Simulation summary

| Formula | Symmetry | System | Method | Remark | Result | experiment |
|---|---|---|---|---|---|---|
| monoclinic ScBrCl4 | C2/c | - | r²SCAN+rVV10 | - | volume 28.6 Å³ per atom | - |
| trigonal YMgCBr | P-3m1 | temperature: 300, bands: hse06, carriers: electrons, doping: 19 | perturbation theory (r²SCAN) | - | electronic permittivity, as AMSET was given it 6.4 | - |
| hexagonal lithium barium copper arsenide Li2Ba3CuAs3 | P-6m2 | - | HSE | - | calculated least direct gap 1.20 eV | - |
| rhombohedral Na3AuPo2 | R-3c | - | HSE | - | calculated band gap 1.85 eV | - |
| trigonal GaB2N2P | P3m1 | cell parameters taken from AlB2N2P | LAK | - | mean electron effective mass 0.44 electron masses | - |
| tetragonal zirconium vanadium carbide ZrVC2 | P4/mmm | - | GGA-PBE | - | formation energy -0.50 eV per atom | - |
| cubic Cs2GeF6 (caesium hexafluorogermanate) | Fm-3m | - | r²SCAN | - | shear modulus 7 GPa; Young's modulus 18 GPa | - |
| NaSrBiO3 | P31 | - | r²SCAN+rVV10 | - | density 6.37 g/cm³; cohesive energy 4.38 eV/atom | - |
| Zr2CN | P4/mmm | 1 + 1 superlattice | GGA-PBEsol | - | density of states within about 0.4 eV of the Fermi level 0.253 states/eV per atom; Drude plasma energy (mean over directions) 6.093 eV; Drude plasma energy (in the basal plane) 5.946 eV; Drude plasma energy (along c) 6.376 eV; resistivity times mean free path, ρλ (mean over directions) 11.30 10⁻¹⁶ Ω m²; resistivity times mean free path, ρλ (in the basal plane) 11.72 10⁻¹⁶ Ω m² | - |
| ZnAl2Se4 | I-4 | - | r²SCAN | - | bulk modulus 45 GPa | bulk modulus = 43.7 GPa (defect chalcopyrite, second-order Birch-Murnaghan fit, high-pressure X-ray diffraction) |
| double perovskite Cs2CuInBr6 | - | - | r²SCAN+rVV10 | - | density 5.00 g/cm³; energy above competing phases 19 meV/atom; cohesive energy 3.06 eV/atom | - |
| Ti2NbIn | P4/mmm | - | r²SCAN | - | volume 18.3 Å³ per atom | - |
| tetragonal tantalum tungsten germanide TaWGe4 | P4/mmm | cell parameters taken from TaWSi4 | GGA-PBEsol | - | resistivity at 300 K 12.1 μΩ cm | - |
| orthorhombic NaZnSb (sodium zinc antimonide) | Pnma | - | GGA-PBE | - | formation energy -0.32 eV per atom | - |
| carbon dioxide-V | - | - | GLLB-SC | - | mean electron effective mass 1.07 electron masses | - |
| cubic Na2O (sodium monoxide) | Fm-3m | under 5 GPa pressure | GGA-PBEsol | - | lowest optical phonon at the zone centre (negative if imaginary) 265.1 cm⁻¹; mean lattice thermal conductivity at 300 K 14.09 W/(m K); mean lattice thermal conductivity at 300 K with a single isotope of each element 14.09 W/(m K) | - |
| La6AlInN2 | Fm-3m | - | PET-OMAD-S (machine-learned potential) | - | volume 26.2 Å³ per atom | - |
| M'-yttrium orthotantalate | P2/c | - | GGA-PBEsol | - | formation energy -3.37 eV per atom | formation enthalpy = -2067 kJ/mol (M' monoclinic, powder, 298 K, oxide melt solution calorimetry with literature oxide enthalpies) |
| hexagonal potassium mercury phosphide KHgP | P6_3/mmc | - | r²SCAN+rVV10 | - | net magnetic moment 0.00 μB per atom | - |
| trigonal La2SbI2 | P-3m1 | - | rev-vdW-DF2 | - | density 5.58 g/cm³; energy above competing phases -27 meV/atom; states at Fermi level 0.41 per eV per atom | - |
| orthorhombic Sr2Pt2In intermetallic | Immm | - | r²SCAN | - | volume 25.2 Å³ per atom | Sr2Pt2In (C2/c): volume = 24.86 Å³/atom (diffraction) |
| tetragonal TlGaCl4 (thallium(I) tetrachlorogallate) | I4_1/a | - | GGA-PBE | - | net magnetic moment 0.00 μB per atom | - |
| cubic niobium ruthenium antimonide NbRuSb | F-43m | cell parameters taken from NbFeSb | GGA-PBEsol | without LO-TO splitting | highest zone-center phonon frequency 290 cm⁻¹ | - |
| trigonal hafnium molybdenum carbide HfMoC | P3m1 | B on the C site, 1 out of 9 | RPBE | doubtful: it includes the strain energy of another functional's geometry | substitution energy 0.63 eV | - |
| Na2AuBi | Cmcm | - | GGA-PBE | - | calculated least direct gap 0.34 eV | - |
| AlBP2 | R3m | -0.5% biaxial strain in the (11-20) plane | GGA-PBEsol | - | longitudinal speed of sound in a polycrystal 8.879 km/s; transverse speed of sound in a polycrystal 5.241 km/s; elastic Debye temperature 690.6 K | - |
| monoclinic barium calcium gadolinium telluride Ba2Ca3Gd2Te8 | P2 | transition: Curie | r²SCAN+rVV10 fit to orders | - | Curie-Weiss temperature by the fit to orders -19 K; magnon bandwidth by the fit to orders 2 meV | - |
| Hg incorporated in a layer of Ga21In15N36 800 nm thick with a dopant density of 3e17 per cm³ | - | - | HSE06 multiphonon and radiative capture in SRH statistics | - | log10 of the SRH lifetime -5.89 s | - |
| FeAs2 | Pnnm | - | r²SCAN | - | density 7.59 g/cm³; energy above competing phases -43 meV/atom; cohesive energy 3.60 eV/atom | density = 7.4 g/cm³ (loellingite) |
| AuPdIn | F-43m | - | PET-MAD-S 1.6 (machine-learned potential) | - | formation energy -0.16 eV per atom | - |
| rhombohedral Pd4ZnAl3 intermetallic | R3 | - | r²SCAN | - | density 8.25 g/cm³; energy above competing phases 33 meV/atom; cohesive energy 4.39 eV/atom; states at Fermi level 0.40 per eV per atom | - |
| δ-gallium monoselenide | - | 2D sheet, 3-layer slab | LDA | - | cleavage energy 0.15 J/m² | - |